Crystal, Symmetry, System, experiment, Theory, Remark, Result
trigonal PbGe14Si, P3m1, -, -, r2SCAN+rVV10, -, density of electronic states g(E) within roughly 0.4 eV on either side of the Fermi level 0.096 states/eV per atom
tetragonal MgPt2Al, P4/mmm, -, -, r²SCAN, -, G-modulus 80 GPa; E 209 GPa
rhombohedral cobalt titanium trioxide (CoTiO3), R-3, -, "formation enthalpy = -1208 kJ/mol (298 K, Kubaschewski's thermochemical tables)", BLYP, doubtful: it includes the strain energy of another functional's geometry, formation enthalpy -2.28 eV/atom
monoclinic Cu2MoO5, C2/m, -, -, r2SCANh, -, net magnetization 0.00 μ_B/atom
rhombohedral Ta2PTe2, R-3m, -, -, r2SCAN+rVV10, -, nearest-neighbour bond length d(Ta–P) 2.46 Å; nearest-neighbour bond length d(Ta–Te) 2.86 Å
cristobalite-type boron arsenate, -, C-for-O substitution, -, r2SCAN with HSE06 band edges, further charges may be stable, transition level (-2/0) above Ev 4.85 eV; transition level (-2/0) below Ec 2.01 eV
hexagonal CaMgIn6, P-6m2, -, -, r²SCAN, -, EFG tensor eigenvalue Vzz for Ca 1.22 ×10²¹ V/m²; EFG asymmetry (Ca) 0.00; magnitude of CQ(Ca) 1.20 MHz; highest NQR transition frequency for Ca 0.257 MHz; EFG tensor eigenvalue Vzz for Mg 0.10 ×10²¹ V/m²; EFG asymmetry (Mg) 0.00
tetragonal PdZnAl4, I4_1/amd, -, -, r²SCAN, -, bulk resistivity times mean free path along the axis where the product is largest 11.9 ×10⁻¹⁶ Ω m²
tetragonal Ti4NbCo5, P4/mmm, -1.6% (100) biaxial strain, -, PBEsol, doubtful, net magnetization 0.14 μ_B/atom
tetragonal PH4At, P4/nmm, -, -, r2SCAN+rVV10, -, energy above hull (E_hull) 0.0 meV atom⁻¹; mass per unit volume 4.26 g/cc; formation energy per atom including spin-orbit coupling -0.052 eV/atom
tetragonal Ta4VRu3, P4/mmm, -, -, r²SCAN, -, G-modulus 98.6 GPa; E 263 GPa; Poisson's ratio ν 0.33; mass per unit volume 14.4 g/cc; bulk modulus −V(∂P/∂V) 260 GPa; universal anisotropy 0.11
ZrSe2I2, C2/m, -, -, r2SCAN+rVV10, -, electron band mass 1.60 m_0
tetragonal Sc2NiGa8, P4/mmm, -, -, r²SCAN, -, λ at the reflectance dip 740 nm; reflectance R(λ_dip) 60 %
HfTa2NbC4, P2/m, -, -, r²SCAN, -, calculated electronic band gap 0.00 eV
zinc oxide (0001)A (P6_3mc) deposited on tungsten diselenide (0001) (P6_3/mmc), -, -, -, r2SCAN+rVV10 with HSE06 band edges, -, valence-band offset (ZnO minus WSe2) -0.59 eV; conduction-band offset (ZnO minus WSe2) 0.52 eV
rutile niobium(IV) oxide, P4_2/mnm, -, -, PBEsol, -, density of electronic states g(E) within roughly 0.4 eV on either side of the Fermi level 0.470 states/eV per atom